First-principles data

r²SCAN run on tetragonal OsCsF8 (P4/nmm, #129) finished: Cv (T = 50 K) = 70 J/(mol K), Cv (T = 100 K) = 100 J/(mol K), Cv (T = 200 K) = 162 J/(mol K), Cv (T = 298 K) = 198 J/(mol K), Cv (T = 600 K) = 234 J/(mol K), Cv (T = 1000 K) = 244 J/(mol K)
r²SCAN run on chalcopyrite MgSiN2 (I-42d) finished: Cv (T = 50 K) = 2.4 J/(mol K), Cv (T = 100 K) = 13.6 J/(mol K), Cv (T = 200 K) = 40.4 J/(mol K), Cv (T = 298 K) = 60.0 J/(mol K), Cv (T = 600 K) = 86.0 J/(mol K), Cv (T = 1000 K) = 94.4 J/(mol K); vs experiment: MgSiN2 (Pna21): heat capacity 61.72 J/(mol K) (polycrystal, 300 K, adiabatic calorimetry)
r2SCAN+rVV10 run on orthorhombic MgSr2SbAs (Cmc21, #36) finished: Cv (T = 50 K) = 49.5 J/(mol K), Cv (T = 100 K) = 91.0 J/(mol K), Cv (T = 200 K) = 114.0 J/(mol K), Cv (T = 298 K) = 119.5 J/(mol K), Cv (T = 600 K) = 123.5 J/(mol K), Cv (T = 1000 K) = 124.0 J/(mol K)
r2SCAN+U run on monoclinic AlMnF5 (C2/c, #15) finished: Cv (T = 50 K) = 25.2 J/(mol K), Cv (T = 100 K) = 63.7 J/(mol K), Cv (T = 200 K) = 114.8 J/(mol K), Cv (T = 298 K) = 140.0 J/(mol K), Cv (T = 600 K) = 163.8 J/(mol K), Cv (T = 1000 K) = 170.8 J/(mol K)